Calculated properties

- V3Cu2 (space group I4/mmm, no. 139), under an applied pressure of 3 GPa: HSE06 hybrid DFT softest optical mode frequency at q = 0 (negative if unstable) 122.9 1/cm
- CsPSeS2 (space group Immm, no. 71): r²SCAN+rVV10 shifted to the HSE06 gap computed absorption onset relative to the band gap 0.14 eV, energy at which direct absorption first reaches 10 per micrometre 3.04 eV, direct-transition absorption coefficient α(589 nm) 0.00 per μm, theoretical maximum power conversion efficiency of a 0.5 μm thick solar cell from direct absorption 10.0 %
- TbB2 (space group P6/mmm, no. 191): r2SCAN meta-GGA V/N 12.3 Å³ per atom; vs measured: volume = 12.20 Å³/atom (diffraction)
- SrAg2GeSe2S2 (space group C2, no. 5): r2SCAN meta-GGA computed band gap 0.57 eV
- Sr3Cu3Mn2O4S3 (space group Pmm2, no. 25): HSE06 hybrid DFT computed band gap 0.00 eV
- Zr3VIn2C2 (space group P3m1, no. 156): PET-MAD-S 1.6 (machine-learned potential) bulk modulus B 103 GPa
- KMgCuSe2 (space group P2/c, no. 13): DFT (PBEsol) Debye temperature (elastic) 168.0 K
- (0001)-oriented Zr3Ru3Ge2Si surface (space group P-62m, no. 189), top layer Zr3Si, then Ru3Ge2 and, on the other side, top layer Ru3Ge2, then Zr3Si: r2SCAN meta-GGA average surface energy 2.55 J/m², mean surface stress (f_xx + f_yy)/2 (tension positive) 1.7 N/m
- CaMo0.5Fe0.5O3 (space group Pnma), random alloy: r²SCAN+U average Mo–O bond length 1.97 Å, average Fe–O bond length 2.03 Å
- YRhAu2 (space group I-4m2, no. 119): HSE06 hybrid DFT computed band gap 0.00 eV
- fergusonite YTaO4 (space group C2/c, no. 15), substitutional Co impurity at the Ta site (Co_Ta): r²SCAN with HSE06 band edges zero-phonon line energy E_ZPL for capture of an electron by the defect with charge -1 3.26 eV, Franck–Condon shift for electron capture at charge -1 0.89 eV, average phonon energy ⟨ħω⟩ for electron trapping at a defect of charge -1 69 meV, lower-bound Huang-Rhys factor for capture of an electron by the defect with charge -1 12.9, classical activation energy for non-radiative electron capture by a centre of charge -1 1.58 eV, E_em (radiative e⁻ capture, initial charge -1) 2.37 eV
- Li2Pd3Ag4 (space group C2/m, no. 12): r2SCAN meta-GGA main component V_zz of the EFG tensor at Li 0.06 ×10²¹ V/m², EFG asymmetry parameter η at the Li site 0.40, magnitude of the Li quadrupole coupling constant 0.056 MHz, highest NQR transition frequency for Li 0.029 MHz
- Re2S3Te (space group Pm): rVV10 softest optical mode frequency at q = 0 (negative if unstable) 106.4 1/cm
- HfZr2C3 (space group P3m1, no. 156): RS-DDH computed band gap 0.73 eV
- Cs2SrMnI6 (space group Fm-3m): DFT (PBEsol) computed band gap 1.72 eV
- NaTl2Cr3F12 (space group C2/m): r²SCAN+U shifted to the HSE06 gap n (E ∥ b, λ = 589 nm) 1.61, n(589 nm) at 3° from the a axis 1.61, refractive index n for 589 nm light polarised almost normal to the a–b plane 1.64
- Bi2SiO5 (space group Cmc2_1, no. 36): r²SCAN with the gap of HSE06, with independent particles 193 nm k value of the film 1.24, thin-film refractive index (n) at λ = 193 nm 2.65
- CsAlTe3 (space group P2_1/c, no. 14): r²SCAN+rVV10 computed band gap 1.52 eV
- CsCaTiF6 (space group C2/m, no. 12): r²SCAN+U effective mass of electrons at an angle of 2° to the crystallographic c axis 37 m_0
- RuPt8 (space group I4/mmm, no. 139): r2SCAN meta-GGA computed E_g (with SOC) 0.00 eV
- Na2PtH6 (space group Fm-3m), interstitial H: r²SCAN with HSE06 band edges ZPL (h⁺ capture at q = -1) 3.80 eV, Franck–Condon shift for hole capture at charge -1 0.70 eV, emission maximum assuming radiative hole capture by a center of charge -1 3.09 eV
- beta-MgCl2 (space group P-3m1): mTASK computed band gap 9.83 eV; vs measured: MgCl2 (R-3m): band gap = 9.2 eV
- Li3Np2TiS6 (space group C2/m, no. 12): HSE06 hybrid DFT computed band gap 1.08 eV
- ZrPSe (space group Immm, no. 71): DFT-LDA V/N 18.2 Å³ per atom